r2SCAN+D3(BJ) predicts that rhombohedral barium bismuthate has a volume per atom of 16.4 A^3/atom. When it is measured, the volume is 16.52 Å³/atom (diffraction).
hybrid DFT (HSE06) gives Bi2Sc4PSe [#123] an elastic stiffness constant C33 of 175.7 GPa, an elastic stiffness constant C44 of 36.23 GPa, a Poisson's ratio (Hill) of 0.243, a longitudinal sound velocity vl (polycrystalline) of 4.754 km/s, a polycrystalline transverse sound velocity of 2.770 km/s and a Debye temperature derived from elastic moduli of 320.4 K.
r2SCAN+rVV10 with HSE06 band edges predicts that an ε-GaSe(0001)/hexagonal ZnO(0001)A heterostructure has a band offset VBM(GaSe) − VBM(ZnO) of 1.32 eV and a band offset CBM(GaSe) − CBM(ZnO) of 0.579 eV.
r2SCAN+rVV10 gives InAlI4 [P21/m] a volume per atom of 41.1 A^3/atom.
DFT (r2SCAN) gives Fe3VTa2 [#166] a d ln M/d ln V of 1.43 and a modulus of hydrostatic compression of 204 GPa.
r2SCAN+U predicts that orthorhombic CoLa2O4 has a mean Bader effective charge QB of La of 2.09 e, a mean Bader effective charge QB of Co of 1.32 e and a mean Bader effective charge QB of O of -1.38 e.
DFT (PBEsol) predicts that CrTl2NaCl6 [#164] has a ΔEf of -1.25 eV atom⁻¹.
DFT (r2SCAN) predicts that NiAlP [F-43m] has a Re εr at 633 nm wavelength of 15 and an Im(ε) at 633 nm of 10.
DFT (r2SCAN) gives SnRhPt2 [#123] a R at λ = 450 nm of 59 %, a R at λ = 550 nm of 62 %, a R at λ = 633 nm of 64 % and a R at λ = 650 nm of 65 %.
DFT (PBEsol) gives GaPd2RhSc4 [#166] a ΔEf of -0.85 eV atom⁻¹.
DFT (PBEsol) gives LaNiAl4Ge2 [R-3m] (-1% biaxial strain in the (0001) plane) a lowest optical phonon frequency at Γ (imaginary shown as negative) of 85.10 cm^-1.
DFT (PBEsol) gives tantalum monoxide (TaO) [#166] a lowest optical phonon frequency at Γ (imaginary shown as negative) of 170.9 cm^-1.